DFT results

When AlAgSeS [P3m1] is calculated with SevenNet-0 (machine-learned potential) (remark: without LO-TO splitting), the highest Γ-point phonon frequency is 404 cm-1.

We ran DFT (PBEsol) on monoclinic La3Y3InGa2Ge3 [C2] (biaxially strained by -3% in the (001) plane) (remark: without LO-TO splitting) and found that its highest Γ-point phonon frequency is 214 cm-1.

Experimentally, unstrained BP (zinc blende, F-43m) has a highest zone-centre phonon of 794 cm⁻¹ (300 K, Raman scattering). When wurtzite BP [P63mc] (+2.25% biaxial strain in the (11-20) plane, other dimensions held) is calculated with PET-OMAD-S (machine-learned potential) (remark: without LO-TO splitting), the highest Γ-point phonon frequency is 765 cm-1.

We ran rVV10 on monoclinic C6Cl2N2S4 [P21/c] (remark: without LO-TO splitting) and found that its highest Γ-point phonon frequency is 1517 cm-1.

When tetragonal ZnGa2GeN4 [I-42m] is calculated with DFT (r2SCAN) (remark: without LO-TO splitting), the highest Γ-point phonon frequency is 734 cm-1.

We ran DFT (PBEsol) on monoclinic Co2RuPd [P21/m] (remark: without LO-TO splitting) and found that its highest Γ-point phonon frequency is 263 cm-1.

We ran PET-OMAD-S (machine-learned potential) on Nb5Hf [C2/m] (remark: without LO-TO splitting) and found that its highest Γ-point phonon frequency is 180 cm-1.

We ran MACE-MPA-0+D3(BJ) (machine-learned potential) on Ge3H10Cl2N2O4 [P-1] (remark: without LO-TO splitting) and found that its highest Γ-point phonon frequency is 3306 cm-1.

When tetragonal Au2CdSiTe4 [I-4] is calculated with DFT (r2SCAN) (remark: without LO-TO splitting), the highest Γ-point phonon frequency is 319 cm-1.

We ran DFT (r2SCAN) on tetragonal NbO(PO4) (remark: without LO-TO splitting) and found that its highest Γ-point phonon frequency is 1172 cm-1.

We ran PET-OMat-S (machine-learned potential) on hexagonal NiIr5 [P-6m2] (remark: without LO-TO splitting) and found that its highest Γ-point phonon frequency is 244 cm-1.

We ran HSE12s on NaLaHf2O6 [R3] (remark: without LO-TO splitting) and found that its highest Γ-point phonon frequency is 834 cm-1.